Calculated properties

Calculations on Mg2AlTi3S8 in R-3m with r2SCAN meta-GGA yield an energy above hull of 69 meV/atom, a cohesive energy of 4.71 eV/atom, a states at Fermi level of 0.22 per eV per atom, an unenhanced Sommerfeld coefficient of 7.3 mJ/(mol K²) and a density of 2.86 g/cm³.
With PBEsol+DMFT, we obtain for monoclinic C₂CuN₂Se₂ in No. 12 an electronic heat capacity coefficient γ of 7.882 mJ/(mol K²).
With r2SCAN meta-GGA, we obtain for monoclinic Pd₂Pt₃Cu₄ in No. 12 an energy above hull of 28 meV/atom, a cohesive energy of 4.66 eV/atom, a states at Fermi level of 0.71 per eV per atom, an unenhanced Sommerfeld coefficient of 15.12 mJ/(mol K²), a density of 14.24 g/cm³ and a formation energy with spin-orbit coupling of -0.120 eV/atom.
With r2SCAN meta-GGA, we obtain for orthorhombic SmPtGe in No. 62 (remark: 4f levels left out) an energy above hull of 16 meV/atom, a states at Fermi level of 0.46 per eV per atom, an unenhanced Sommerfeld coefficient of 3.30 mJ/(mol K²), a density of 11.48 g/cm³ and a formation energy with spin-orbit coupling of -1.183 eV/atom.
With r2SCAN meta-GGA, we obtain for tetragonal TaFe₂Al₅ in No. 139 an energy above hull of 60 meV/atom, a cohesive energy of 4.65 eV/atom, a states at Fermi level of 0.36 per eV per atom, an unenhanced Sommerfeld coefficient of 6.72 mJ/(mol K²), a density of 6.31 g/cm³ and a formation energy with spin-orbit coupling of -0.244 eV/atom.
With r2SCAN meta-GGA, we obtain for monoclinic Y₂Fe in No. 12 an energy above hull of 98 meV/atom, a cohesive energy of 4.21 eV/atom, a states at Fermi level of 0.73 per eV per atom, an unenhanced Sommerfeld coefficient of 5.13 mJ/(mol K²) and a density of 4.99 g/cm³.
With r2SCAN meta-GGA, we obtain for rhombohedral BaAu₄In₂Bi in No. 166 an energy above hull of 126 meV/atom, a cohesive energy of 3.22 eV/atom, a states at Fermi level of 0.36 per eV per atom, an unenhanced Sommerfeld coefficient of 6.88 mJ/(mol K²), a density of 11.14 g/cm³ and a formation energy with spin-orbit coupling of -0.354 eV/atom.
Calculations on tetragonal SrCa₃Ag₄ in No. 123 with r2SCAN meta-GGA yield an energy above hull of 45 meV/atom, a cohesive energy of 2.70 eV/atom, a states at Fermi level of 0.78 per eV per atom, an unenhanced Sommerfeld coefficient of 14.72 mJ/(mol K²) and a density of 5.07 g/cm³.
Calculations on hexagonal VP in No. 187 with r2SCAN meta-GGA yield a mean linear thermal expansion coefficient at 300 K of 7.337 10⁻⁶/K, a mean Grüneisen parameter at 300 K of 1.435, a heat capacity at constant pressure at 300 K of 42.58 J/(mol K) and an entropy at 298.15 K of 38.00 J/(mol K).
With r2SCAN meta-GGA, we obtain for monoclinic BaCa₂Ag₂ in No. 11 an energy above hull of 51 meV/atom, a cohesive energy of 2.59 eV/atom, a states at Fermi level of 0.70 per eV per atom, an unenhanced Sommerfeld coefficient of 8.30 mJ/(mol K²) and a density of 4.24 g/cm³.
With DFT (PBEsol), we obtain for orthorhombic CaRuO₃ in No. 63 a lowest optical phonon at the zone centre (negative if imaginary) of 90.69 cm⁻¹, a mean linear thermal expansion coefficient at 300 K of 8.732 10⁻⁶/K, a mean Grüneisen parameter at 300 K of 1.492, a heat capacity at constant pressure at 300 K of 102.15 J/(mol K) and an entropy at 298.15 K of 96.00 J/(mol K).
With r2SCAN meta-GGA, we obtain for rhombohedral BaLa₂Rh in No. 166 an energy above hull of 43 meV/atom, a cohesive energy of 4.25 eV/atom, a states at Fermi level of 0.81 per eV per atom, an unenhanced Sommerfeld coefficient of 7.60 mJ/(mol K²) and a density of 5.30 g/cm³.
With PBEsol+DMFT, we obtain for rhombohedral IrCo₂Al₄ in No. 166 an electronic heat capacity coefficient γ of 15.582 mJ/(mol K²).
Calculations on hexagonal Hf₅ZnSb₃ in No. 193 with ab initio molecular dynamics (r2SCAN, at a learned potential's melting point) yield a heat of fusion by ab initio dynamics of 263.7 kJ/mol, a change of volume on melting of 11.7 %, a volume of the crystal at the calculated melting point, by ab initio dynamics of 21.59 Å³ per atom, a density of the melt at the calculated melting point, by ab initio dynamics of 10.13 g/cm³, a mean diffusion coefficient of the melt's atoms at the calculated melting point, by ab initio dynamics of 0.5 10⁻⁵ cm²/s and a density of states at the Fermi level of the melt at the calculated melting point, by ab initio dynamics of 0.73 per eV and atom.
With r2SCAN meta-GGA, we obtain for rhombohedral In₂S₃ in No. 148 an isochoric heat capacity (50 K) of 34.5 J/(mol K), an isochoric heat capacity (100 K) of 73.0 J/(mol K), an isochoric heat capacity (200 K) of 105.5 J/(mol K), an isochoric heat capacity (298 K) of 115.5 J/(mol K), an isochoric heat capacity (600 K) of 122.5 J/(mol K) and an isochoric heat capacity (1000 K) of 124.0 J/(mol K). As measured, In2S3 (I41/amd) has a heat capacity of 118 J/(mol K) (298.15 K, evaluated compilation).
Calculations on Hf2Mn3Fe in R-3m with PBEsol+DMFT yield an electronic heat capacity coefficient γ of 48.456 mJ/(mol K²).
With r2SCAN meta-GGA, we obtain for AuAlSn in C2/m an energy above hull of 112 meV/atom, a cohesive energy of 3.60 eV/atom, a states at Fermi level of 0.29 per eV per atom, an unenhanced Sommerfeld coefficient of 2.04 mJ/(mol K²), a density of 9.19 g/cm³ and a formation energy with spin-orbit coupling of -0.200 eV/atom.
Calculations on Ta2Cr4C3As3 in C2/c with r2SCAN meta-GGA yield an energy above hull of 156 meV/atom, a cohesive energy of 5.39 eV/atom, a states at Fermi level of 0.49 per eV per atom, an unenhanced Sommerfeld coefficient of 13.8 mJ/(mol K²), a density of 8.93 g/cm³ and a formation energy with spin-orbit coupling of -0.276 eV/atom.
Calculations on orthorhombic YAlGe in No. 63 with r2SCAN meta-GGA yield an energy above hull of 0.0 meV/atom, a cohesive energy of 4.59 eV/atom, a states at Fermi level of 0.26 per eV per atom, an unenhanced Sommerfeld coefficient of 1.86 mJ/(mol K²) and a density of 5.15 g/cm³.
Calculations on trigonal TaMoS₃Te in No. 156 with PBEsol+DMFT yield an electronic heat capacity coefficient γ of 15.150 mJ/(mol K²).
With PBEsol+DMFT at 600 K with a fixed double counting, we obtain for trigonal Ni₂BeSi₂ in No. 164 (double counting: fixed, bands: pbesol, kelvin: 600) a magnetic ions' share of the states at the poorer edge of the gap by DMFT, taken as 0 if there is no gap or a wide band sets it of 0.00 % and an electronic heat capacity coefficient by DMFT of 2.5 mJ/(mol K²).
With r2SCAN meta-GGA, we obtain for tetragonal ZnGa₉Al₂ in No. 123 an energy above hull of 153 meV/atom, a cohesive energy of 2.70 eV/atom, a states at Fermi level of 0.39 per eV per atom, an unenhanced Sommerfeld coefficient of 11.0 mJ/(mol K²) and a density of 5.91 g/cm³.
Calculations on Ra4UN4 in C2/m with r2SCAN+rVV10 yield an energy above hull of 0.0 meV/atom, a cohesive energy of 4.45 eV/atom, a states at Fermi level of 0.30 per eV per atom, an unenhanced Sommerfeld coefficient of 6.30 mJ/(mol K²), a density of 7.93 g/cm³ and a formation energy with spin-orbit coupling of -0.929 eV/atom.
Calculations on PdAl with Bi on 5 of 12 Al sites with r2SCAN meta-GGA (remark: it fails the test of stability) yield a volume change on forming from the elements of -10.66 %, a heat of formation of -0.5541 eV/atom and an energy above competing phases of 0.1253 eV/atom.